First-principles data

When Sm4Mg13Ni4Cd3 (Amm2) is calculated with DFT-r2SCAN, the volume is 21.4 Å³ per atom. We ran DFT-r2SCAN on CsBH4 (P4/nmm) and found that its volume is 14.5 Å³ per atom. Measurements on Eu2SiS4 (P21/m) find a volume of 23.93 Å³/atom (100 K, diffraction). When monoclinic europium thiosilicate (P2₁) is calculated with r2SCAN+rVV10, the volume is 23.2 Å³ per atom. We ran DFT-r2SCAN on cubic BaMg₂F₆ (Fm3̄m) and found that its volume is 13.9 Å³ per atom. When tetragonal ordered Zr₀.₂₅Ti₀.₅Hf₀.₂₅N (P4mm) is calculated with revPBE, the volume is 11.1 Å³ per atom. Experimentally, TiCo3 (Pm-3m) has a volume of 11.80 Å³/atom (diffraction). When L12 TiCo₃ (Pm3̄m) is calculated with DFT-PBE, the volume is 11.7 Å³ per atom. When RhCu (P3m1) is calculated with DFT (LDA), the volume is 12.3 Å³ per atom. When Ca2Pt6B3 (P-6m2) is calculated with DFT-r2SCAN, the volume is 14.8 Å³ per atom. As measured, CrCoPt2 (P4/mmm) has a volume of 13.66 Å³/atom (diffraction). When tetragonal CrCoPt₂ (P4/mmm) is calculated with DFT-PBE, the volume is 13.8 Å³ per atom. Experimentally, Ag (P63/mmc) at ambient pressure has a volume of 18.04 Å³/atom (diffraction). We ran EAM (force field) on 4H-elemental silver (at 5 GPa) and found that its volume is 16.4 Å³ per atom. We ran HSE06+D3 on hexagonal GaSeCl (P6₃mc) and found that its volume is 25.2 Å³ per atom. When hexagonal Ti₃V₃Ge₂B (P6̄2m) (no spin) is calculated with DFT-r2SCAN, the volume is 13.8 Å³ per atom.